* RbAgCrO₄ [P3̄m1]: r2SCAN+rVV10 average volume per atom 15.1 Å³ per atom
* TiSiC₂ [R3m], ε_biax = -0.75% in the (0001) plane: DFT (PBEsol) average volume per atom 11.5 Å³ per atom
* diamond (C): PET-OMat-S (machine-learned potential) average volume per atom 5.7 Å³ per atom [observed: volume 5.67 Å³/atom (303 K, diffraction)]
* Re₃SiAs₆ [Fmm2]: r2SCAN+rVV10 average volume per atom 16.5 Å³ per atom
* Fr₂ThI₄Br₂ [C2/m], without spin polarization: r2SCAN+rVV10 average volume per atom 45.1 Å³ per atom
* NiRu [R3̄m]: DFT (PBEsol) average volume per atom 12.0 Å³ per atom
* BaCaBiScO6 [F-43m]: r2SCAN meta-GGA average volume per atom 14.2 Å³ per atom
* La2CoMnO6 [P21/c]: HSE06 hybrid DFT average volume per atom 11.8 Å³ per atom
* In2Si3B2O10 [Fdd2]: r2SCAN meta-GGA average volume per atom 13.9 Å³ per atom
* Y₄OsBrCl₃ [P1̄]: HSEsol average volume per atom 26.1 Å³ per atom
* VRe2 [P-3m1], no spin: r2SCAN meta-GGA average volume per atom 14.2 Å³ per atom
* LiMgPtSn [F-43m]: r2SCAN meta-GGA average volume per atom 16.7 Å³ per atom [observed: volume 16.36 Å³/atom (diffraction)]
* ordered In₀.₇₅Al₀.₂₅P [Cm]: DFT (PBEsol) average volume per atom 24.0 Å³ per atom
* RbK₅O₂Cl₂ [Amm2]: r2SCAN+rVV10 average volume per atom 26.8 Å³ per atom
* Al: r2SCAN meta-GGA average volume per atom 15.9 Å³ per atom [observed: volume 16.60 Å³/atom (diffraction)]
* ordered Cd₀.₅Zn₀.₅O [P3m1]: DFT (PBE) average volume per atom 14.6 Å³ per atom
* Ta2VN3 [P-62m]: DFT (PBEsol) average volume per atom 10.7 Å³ per atom
* YFeC₂ [Amm2]: r2SCAN meta-GGA average volume per atom 12.4 Å³ per atom
* CuBr₂ [C2/m]: r2SCAN+rVV10 average volume per atom 25.0 Å³ per atom [observed: volume 25.58 Å³/atom (293 K, diffraction)]
* PbPtI₆ [R3̄]: optB86b-vdW average volume per atom 36.9 Å³ per atom
* ZrBr [P6̄m2]: r2SCAN+rVV10 average volume per atom 24.5 Å³ per atom [observed: ZrBr (R-3m): volume 24.86 Å³/atom (diffraction)]
* InGaO₃ [R3̄]: SevenNet-0+D3(BJ) (machine-learned potential) average volume per atom 11.4 Å³ per atom [observed: InGaO3 (P63/mmc): volume 11.42 Å³/atom (diffraction)]
* alpha-TeO2 [P41212]: AM05 average volume per atom 15.0 Å³ per atom [observed: volume 14.66 Å³/atom (diffraction)]
* HfSi₂ [Fddd]: r2SCAN meta-GGA average volume per atom 16.0 Å³ per atom [observed: HfSi2 (Cmcm): volume 16.23 Å³/atom (diffraction)]